DFT-PBEsol predicts that MgMn2Au3 (P4/mmm, #123) (remark: not the ground state) has a volume of 16.2 A^3/atom.

DFT-HSE06 gives N on O's site in α-V2O5 (Pmmn) (site 4e at 0.25 0.57 1.0) an E(3+/2+) - E_VBM of 1.80 eV and an E_CBM - E(3+/2+) of 1.46 eV.

r2SCAN+rVV10 predicts that La2CoInBi (P4/mmm, #123) has a G of 30.9 GPa, an elastic modulus (E) of 79.9 GPa, a ν of 0.29, a calculated density of 8.10 g/cm3, an inverse volume compressibility of 62.3 GPa and a universal anisotropy of 1.2.

r2SCAN + SOC gives electrons in Ba3(BO3)As (P63/mmc) a Seebeck coefficient S at T = 300 K and doping concentration 1e+18 cm⁻³ of -573 μV/K and a Seebeck coefficient S at T = 300 K and doping concentration 1e+19 cm⁻³ of -376 μV/K.

r2SCAN+rVV10 with HSE06 band edges predicts that the Ga vacancy (V_Ga) in Ga4Sb3As (P-43m, #215) (in the growth regime where the defect forms most readily) (remark: further charges may be stable) has a formation energy (charge +1, Fermi level at VBM) of 2.60 eV, a formation energy (charge 0, Fermi level at VBM) of 2.45 eV, a formation energy (charge -1, Fermi level at VBM) of 2.47 eV, a formation energy (charge -2, Fermi level at VBM) of 2.68 eV and a formation energy (charge -3, Fermi level at VBM) of 3.20 eV.

r2SCAN with HSE06 band edges gives interstitial H in B (Pnnm) an E(+/0) - E_VBM of 2.17 eV, an E_CBM - E(+/0) of 0.04 eV, an E(0/-) - E_VBM of 2.18 eV and an E_CBM - E(0/-) of 0.03 eV.

DFT-r2SCAN gives ScGa3 (I4/mmm, #139) a volume of 17.1 A^3/atom. When ScGa3 (Pm-3m) is measured, the volume is 17.17 Å³/atom (diffraction).

DFT-r2SCAN gives La2Rh2Ag (P2/m) (+2.4% biaxial strain in the (001) plane, other dimensions held) a mean nearest-neighbour distance of 2.823 Å, a shortest La–neighbor distance in the first coordination shell of 2.920 Å and a maximum first-shell bond length around lanthanum of 2.920 Å.

DFT-r2SCAN predicts that Ru2Sb3Te (Pm, #6) has an elastic stiffness constant C44 of 57.0 GPa, an elastic stiffness constant C55 of 113 GPa, an elastic stiffness constant C66 of 94.2 GPa, an elastic stiffness constant C15 of 3.0 GPa, an elastic stiffness constant C25 of 3.1 GPa and an elastic stiffness constant C35 of 1.2 GPa.

DFT-r2SCAN gives Ca2Ga (Pnma, #62) a B_0 of 31 GPa.

DFT-r2SCAN predicts that GaVSe3 (Pnma, #62) has a modulus of the vanadium nuclear quadrupole coupling e²Qq/h of 8.82 MHz and a highest ν_NQR(V) of 1.88 MHz.

r2SCAN + SOC predicts that Tl3SeBr (C2/m) has an energy separation of the spin-split valence bands of 0.00 meV, a spin-splitting parameter α of the valence band of 0.00 eV Å, a spin splitting of the conduction band of 0.00 meV and a coefficient α of the linear-in-k spin splitting in the conduction band of 0.00 eV Å.

r2SCAN+rVV10 predicts that CuIn5S8 (F-43m) has a G of 29 GPa and an elastic modulus (E) of 77 GPa.

r2SCAN+U gives Ce4UO10 (I4/m, #87) a magnetization of 0.12 T and an electron spin polarisation at ε_F of 100 %.

r2SCAN+rVV10 shifted to the HSE06 gap gives Bi3GaSe6 (Cmc2_1, #36) a long-wavelength refractive index of 3.72, an ε_inf of 13.9, an index of refraction at 589 nm of 5.13, a birefringence Δn at long wavelengths of 0.184, an optical birefringence at 589 nm of 0.456 and a direct absorption edge (α = 1 μm⁻¹) of 1.80 eV.

DFT-PBEsol gives Co2Al3 (I4/mmm, #139) a ħω_p for each spin channel of 2.2 eV, a per-spin electronic density of states D(E_F) of 0.16 per eV per atom, a λ_ep in each spin channel of 0.13 and a transport EPC parameter in each spin channel of 0.19.

DFT-r2SCAN gives Ca2La2O2S3 (C2/m, #12) (remark: doubtful) a m_h* (harmonic average over directions) of 1.029 mₑ.

DFT-r2SCAN gives a neutral sulfur-on-rhenium antisite defect in MoReS2Te2 (Imm2, No. 44) (pure-element reservoirs, 24-atom supercell) an E_f of 2.96 eV.

DFT-r2SCAN gives Ta2InC (P63/mmc) an absorption cross section per unit volume of a small sphere in water from 400 to 700 nm of 11 μm²/μm³ and an absorption cross section per unit volume of a small sphere in water from 700 to 1350 nm of 6.1 μm²/μm³.

DFT-r2SCAN gives LaPtAsO (P4/nmm, #129) a computed electronic band gap of 0.00 eV.

PET-OMat-S (machine-learned potential) gives Sc4RhCo2Mg (R-3m, #166) a B_0 of 93 GPa.

HSE06 + SOC gives holes in half-Heusler NbRuSb (F-43m, #216) a Seebeck coefficient S at T = 600 K and doping concentration 1e+18 cm⁻³ of 706 μV/K, a Seebeck coefficient S at T = 600 K and doping concentration 1e+19 cm⁻³ of 508 μV/K, a Seebeck coefficient S at T = 600 K and doping concentration 1e+20 cm⁻³ of 312 μV/K and a Seebeck coefficient S at T = 600 K and doping concentration 1e+21 cm⁻³ of 136 μV/K.

r2SCAN+rVV10 predicts that the (10-11) surface of Pd2Te3 (P-3m1) (ending in Te over Pd and Te) has a surface energy γ̄ (mean of top and bottom surfaces) of 0.69 J m⁻² and an average of the principal surface stresses (mean of both faces, tension positive) of 1.5 N/m.

PET-MAD-S 1.6 (machine-learned potential) predicts that Sc4IrAg2Zn (R-3m, #166) has a volume of 18.7 A^3/atom.

DFT-r2SCAN gives ScMg2Rh5P2 (P4/mbm, #127) a plasma frequency of 3.76 eV, an rms band velocity at the Fermi level of 5.07 ×10⁵ m/s, an electrical resistivity times electron MFP of 19.0 ×10⁻¹⁶ Ω m², a smallest principal plasma frequency of 1.98 eV, a largest principal value of ω_p of 5.88 eV and a resistivity × MFP along the best axis of 8.48 ×10⁻¹⁶ Ω m².

DFT-r2SCAN predicts that HfZn3 (Cmcm, #63) has a mean Bader atomic volume of hafnium of 15.1 Å^3 and a mean Bader atomic volume of zinc of 15.9 Å^3.

DFT-r2SCAN gives Pd6SnSbTe (I4mm, #107) a Fermi-level density of states of 0.30 per eV per atom.

DFT-r2SCAN predicts that NdSeF (P4/nmm, #129) (remark: without LO-TO splitting) has a top zone-centre optical mode of 308 cm^-1.

DFT-r2SCAN predicts that HfZrPt6 (P6_3/mmc, #194) has a density of states at the Fermi level with spin-orbit coupling of 0.10 per eV per atom and an E_coh (SOC) of 6.41 eV atom⁻¹.

HSE06 + SOC gives free carriers (electrons) in YBiO4 (P2_1/c, #14) a Seebeck coefficient S at T = 300 K and doping concentration 1e+18 cm⁻³ of -391 μV/K, a Seebeck coefficient S at T = 300 K and doping concentration 1e+19 cm⁻³ of -201 μV/K and a Seebeck coefficient S at T = 300 K and doping concentration 1e+20 cm⁻³ of -65 μV/K.

DFT-HSE06 gives In substituting for Au in NbAu2 (P6/mmm) (1 in 18) an electronic density of states near the Fermi level (within about 0.4 eV) of 0.363 states/eV per atom.

r2SCAN shifted to the HSE06 gap gives Ba3Ti2O7 (I4/mmm, #139) a long-wavelength refractive index of 2.18, an ε_inf of 4.76, an index of refraction at 589 nm of 2.26, a birefringence Δn at long wavelengths of 0.041, an optical birefringence at 589 nm of 0.043 and an Abbe number of 20.